{"formula": "3R-MoSe2", "sg": "R3m", "xc": "r2SCAN+rVV10", "lattice parameter a [Å]": 3.308, "unit cell dimension c [Å]": 19.60, "mass density [g cm⁻³]": 6.808, "average nearest-neighbour interatomic distance [Å]": 2.528, "measured": "a = 3.292, c = 19.392 Å (3-layer polytype, powder); MoSe2 (hexagonal, P63/mmc): density = 6.9 g/cm³ (298 K)"}
{"formula": "Hf3PtSe8", "sg": "P-3m1", "case": "-1.6% equibiaxial strain in (0001)", "xc": "r2SCAN+D3(BJ)", "lattice parameter a [Å]": 3.677, "unit cell dimension c [Å]": 24.35, "mass density [g cm⁻³]": 7.932, "average nearest-neighbour interatomic distance [Å]": 2.614, "minimum distance from Pt to its nearest neighbors [Å]": 2.502, "longest Pt–X distance (X = first-shell neighbor) [Å]": 2.502}